DFT results

| Crystal | Symmetry | System | experiment | Method | Remark | Result |
|---|---|---|---|---|---|---|
| Bi3(TeO6)(BO3) | P6_3 | B-site Si | - | r²SCAN with HSE06 band edges | - | ZPL for capture of a valence-band hole (initial charge state -1) 2.68 eV; lattice reorganization energy λ (h⁺ capture, initial q = -1) 1.26 eV; mean phonon energy ħω for hole capture at q = -1 78 meV; Huang–Rhys factor (lower bound) for hole capture in the -1 charge state 16.1; classical hole capture barrier (q = -1) 0.40 eV; emission peak energy for radiative hole capture in charge state -1 1.42 eV |
| ScGa3 on an AlN(0001) substrate | - | - | - | r²SCAN with HSE06 band edges | this method failed its lab check | electron injection barrier 2.29 eV; hole injection barrier 3.32 eV |
| glassy Ni56Ta28P16 | - | - | - | r2SCAN | a learned potential made the glass | density d 11.5 g/cm³ |
| RbAlSbH | R3m | - | - | PET-MAD-S 1.6 (machine-learned potential) | - | B0 28 GPa |
| Mg2VNi3Sb3 | Cc | - | - | r²SCAN shifted to the HSE06 gap | - | calculated absorption edge offset above Eg 0.28 eV; direct optical absorption onset E_onset at 10 μm⁻¹ 1.01 eV; α_direct at λ = 589 nm 64 per μm; ideal PCE at 0.5 μm absorber thickness (direct transitions only) 16.0 % |
| Ba3InN | C2/m | - | - | r²SCAN+rVV10 | - | ρλ along the worst axis 228 ×10⁻¹⁶ Ω m² |
| M'-YTaO4 | P2/c | - | volume = 12.22 Å³/atom (diffraction) | vdW-DF2 | - | cell volume per atom 13.2 Å^3/atom |
| AuAg | I41/amd | started as I41/amd | - | r2SCAN | - | second-order elastic constant C13 119.5 GPa; second-order elastic constant C33 149.2 GPa; second-order elastic constant C44 44.69 GPa; ν (Hill average) 0.395; polycrystalline longitudinal elastic wave velocity vl 3.387 km/s; polycrystalline transverse sound velocity 1.411 km/s |